monoclinic Mg₂NiO₃ (magnesium nickel oxide) (C2/m), temperature: 300 K by r²SCAN+U → κph 24 W/m-K, κL (isotopically pure) 25 W/m-K, κL at 100 nm grain size 13 W/m-K, lattice component of thermal diffusivity 7.1 mm²/s, volumetric heat capacity at constant volume 3.41 MJ/(m³ K), heat-capacity-weighted phonon–phonon linewidth in per cent of frequency 0.96
chalcopyrite ZnGeAs2 (I-42d), (101) surface, ending in half a plane of As over Zn, As and Ge, from the bulk band edges by DFT (r2SCAN) → valence band maximum below the vacuum level 4.68 eV
tetragonal BaCrS₂ (barium chromium sulfide) (P4/nmm) by DFT (r2SCAN) (remark: the magnetic order is undecided) → total magnetic moment per atom 0.00 μB/atom
orthorhombic Mg₇Bi₃N₂ (magnesium bismuth nitride) (Cmmm) by r²SCAN+rVV10 → N(EF) 0.31 per eV per atom
orthorhombic CuAu₂Zn₃ intermetallic (Cmmm) by DFT (r2SCAN) → 3d-projected local density of states at the Fermi level per eV per copper atom 0.072, 5d-projected local density of states at the Fermi level per eV per gold atom 0.056, 3d-projected local density of states at the Fermi level per eV per zinc atom 0.005
Cu2O (Pn-3m), Cl on O's site next to a vacancy of Cu by hybrid DFT (HSE06) (remark: shallow levels aren't counted) → highest thermodynamically stable charge state 0 e, q_min (most negative stable charge) -1 e
Sr3LaMnCrO8 (Amm2) by r²SCAN+U shifted to the HSE06 gap → n(0) 2.09, electronic part of the relative permittivity (εel) 4.39, RI at 589 nm 2.16, Δn(λ → ∞) 0.031, Δn at 589 nm 0.028, Abbe number 23
RbCaZnF6 (Imma) by DFT (r2SCAN) → occupation n_4p per Rb atom 6.0, normalized first moment of the occupied Rb 4p projected density of states about the VBM -6.85 eV, occupation n_3d per Zn atom 9.7, normalized first moment of the occupied Zn 3d projected density of states about the VBM -4.67 eV, occupation n_2p per F atom 5.7, normalized first moment of the occupied F 2p projected density of states about the VBM -1.75 eV
pyrite-type SiAs2 (Pa-3) by HSE06+D3 → average volume per atom 17.4 A^3/atom [lab value: volume 18.21 Å³/atom (diffraction)]
monoclinic In₂Ti₂O₇ (indium titanium oxide) (C2/m), titanium self-interstitial by r²SCAN with HSE06 band edges → donor level (0/+1) above Ev 4.12 eV, donor level (0/+1) below Ec 0.74 eV
BaEr2NiO5 (Immm) by r²SCAN+U → electron effective mass m* 0.75 m_e
orthorhombic Mn₄FeCo₃ intermetallic (Immm), (014) slab by DFT (r2SCAN) → surface energy σ 2.30 J/m²